Crystal	Symmetry	System	lab value	Functional	Remark	Result
CuAu2Zn	P4/mmm, #123	-	-	r2SCAN	-	distance to the convex hull 8 meV/atom; atomisation energy per atom 3.20 eV atom⁻¹; total density of states (TDOS) at EF 0.26 per eV per atom; bare Sommerfeld coefficient 2.48 mJ/(mol K²); ρ_calc 14.44 g/cc; formation energy per atom including spin-orbit coupling -0.152 eV atom⁻¹
Ag3Zn2Ga	Cmcm	-	-	r2SCAN	-	distance to the convex hull 94 meV/atom; atomisation energy per atom 2.34 eV atom⁻¹; total density of states (TDOS) at EF 0.25 per eV per atom; bare Sommerfeld coefficient 3.54 mJ/(mol K²); ρ_calc 8.83 g/cc
Ba3Ag2Bi4	C2/m, #12	-	-	r2SCAN+rVV10	-	distance to the convex hull 68 meV/atom; atomisation energy per atom 3.31 eV atom⁻¹; total density of states (TDOS) at EF 0.08 per eV per atom; bare Sommerfeld coefficient 1.80 mJ/(mol K²); ρ_calc 7.99 g/cc; formation energy per atom including spin-orbit coupling -0.729 eV atom⁻¹
Al7Ni5	Pmm2, #25	-	-	PBEsol+DMFT	-	Sommerfeld coefficient γ 14.44 mJ/(mol K²)
Au5Ni4	C2/m, #12	-	-	PBEsol+DMFT	-	Sommerfeld coefficient γ 54.828 mJ/(mol K²)
alpha-cadmium sulfate (CdSO4)	-	-	heat capacity 99.6 J/(mol K) (298.15 K, calorimetry), standard entropy 123 J/(mol K) (orthorhombic, 298 K)	r2SCAN	-	lowest ω_opt(Γ) (< 0 if imaginary) 64.14 cm⁻¹; orientation-averaged linear thermal expansion coefficient αL(300 K) 9.468 ×10⁻⁶ K⁻¹; Gruneisen gamma at room temperature 0.821; constant-pressure heat capacity at room temperature 101.04 J/(mol K); third-law entropy at 298.15 K 123.00 J/(mol K)
LiRh	P-6m2, #187	-	Sommerfeld coefficient 7.2 mJ/(mol K²) (at low temperatures, from the specific heat, on single crystals)	PBEsol+DMFT	-	Sommerfeld coefficient γ 5.154 mJ/(mol K²)
amorphous Ge20Si22Te58	-	-	-	r2SCAN+rVV10	a learned potential made the glass	vibrational entropy at 300 K 5.03 k_B per atom; zero-point energy 28.2 meV/atom
KNbWO6	F-43m, #216	temperature: 600	-	PET-MAD, anharmonic (SCPH), on a structure that the potential relaxed and DFT didn't	-	MLIP-based SCPH lattice vibrational free energy at 600 K -57.5 meV/atom; SCPH vibrational entropy S_vib at 600 K (MLIP) 308.7 J/(mol K); anharmonicity measure σ^A at 600 K without zero-point motion (SCPH, machine-learned potential) 0.63
WMo	-	(111) film, about 7 Å thick	-	PBEsol+DMFT	-	Sommerfeld coefficient γ 2.690 mJ/(mol K²)
PrRuSi	P4/nmm, #129	-	-	r2SCAN	-	distance to the convex hull 0.0 meV/atom; total density of states (TDOS) at EF 0.65 per eV per atom; bare Sommerfeld coefficient 4.59 mJ/(mol K²); ρ_calc 7.11 g/cc
Sc2Ni3Al5	Cmc2_1, #36	-	-	r2SCAN	-	distance to the convex hull 73 meV/atom; atomisation energy per atom 4.61 eV atom⁻¹; total density of states (TDOS) at EF 0.45 per eV per atom; bare Sommerfeld coefficient 10.5 mJ/(mol K²); ρ_calc 4.41 g/cc
CrIr2Al8	Immm, #71	-	-	r2SCAN	-	distance to the convex hull 32 meV/atom; atomisation energy per atom 4.79 eV atom⁻¹; total density of states (TDOS) at EF 0.12 per eV per atom; bare Sommerfeld coefficient 3.1 mJ/(mol K²); ρ_calc 6.68 g/cc; formation energy per atom including spin-orbit coupling -0.559 eV atom⁻¹
Nb6BiSb	Pm-3	-	-	r2SCAN, quasi-harmonic to first order, at constant pressure, with the electrons' part, if any	-	heat capacity at constant pressure at room temperature (r2SCAN) 193.6 J/(mol K)
Y4C7	P2_1/c, #14	-	-	r2SCAN	-	vibrational entropy at 50 K 12 J/(mol K); vibrational entropy at 100 K 52 J/(mol K); vibrational entropy at 200 K 138 J/(mol K); vibrational entropy at 298 K 210 J/(mol K); vibrational entropy at 600 K 364 J/(mol K); vibrational entropy at 1000 K 493 J/(mol K)
MgHf3N4	R-3m, #166	element: Mg	-	r2SCAN, harmonic, at constant volume	-	molar heat capacity at constant volume at 298 K (harmonic, r²SCAN) 156.0 J/(mol K)